{"formula": "K2NiF4-type HfSr2O4", "xc": "HSE06@PBE", "calculated minimum direct energy gap [eV]": 5.667}
{"formula": "hexagonal lithium iodide", "case": "+4.5% shear strain between [11-20] and [0001]", "xc": "SCAN", "calculated minimum direct energy gap [eV]": 5.023, "lab value": "LiI (P63mc): optical gap 6.12 eV (film, exciton spectrum)"}
{"formula": "4H-carborundum", "sg": "P63mc, no. 186", "case": "+0.5% biaxial strain in the (0001) plane", "xc": "GW (G0W0@PBE)", "calculated minimum direct energy gap [eV]": 4.298, "lab value": "unstrained SiC (3C, F-43m): smallest direct gap 6.0 eV (298 K)"}
{"formula": "nordenskiöldine (CaB2SnO6)", "xc": "DFT-PBEsol", "calculated minimum direct energy gap [eV]": 4.244}
{"formula": "SnSi3", "sg": "P3m1", "case": "-1% biaxial strain in the (0001) plane", "xc": "hybrid DFT (HSE06)", "calculated minimum direct energy gap [eV]": 0.873}
{"formula": "ZnTlY3P4", "sg": "P-43m, no. 215", "xc": "DFT (r2SCAN)", "calculated minimum direct energy gap [eV]": 2.031}
{"formula": "CuAu-ordered Ga2PAs", "sg": "P-4m2", "xc": "hybrid DFT (HSE06)", "calculated minimum direct energy gap [eV]": 2.007, "lab value": "GaP0.5As0.5 (alloy, F-43m): smallest direct gap 2.04 eV (polycrystal, 1e+17 carriers per cm³, 300 K, electroreflectance)"}
{"formula": "In3GaPAs3", "sg": "Pmm2", "xc": "PBE0", "remark": "doubtful: the run may have ended in a false, metastable or unconverged electronic or spin state", "calculated minimum direct energy gap [eV]": 0.340}
{"formula": "Fe2SbAsS2", "sg": "P-1, no. 2", "xc": "WC", "calculated minimum direct energy gap [eV]": 0.707}
{"formula": "ZnMg3O4", "sg": "I4/mmm, no. 139", "case": "+2.4% biaxial strain in the (001) plane", "xc": "PBE0@PBE", "calculated minimum direct energy gap [eV]": 5.791}
{"formula": "Sn2Ge2Se5S3", "case": "isolated sheet, +2.4% biaxial strain in its plane", "xc": "HSE06@PBE", "calculated minimum direct energy gap [eV]": 1.168}
{"formula": "Ge3Si", "sg": "P3m1, no. 156", "xc": "PBEsol0", "calculated minimum direct energy gap [eV]": 1.197}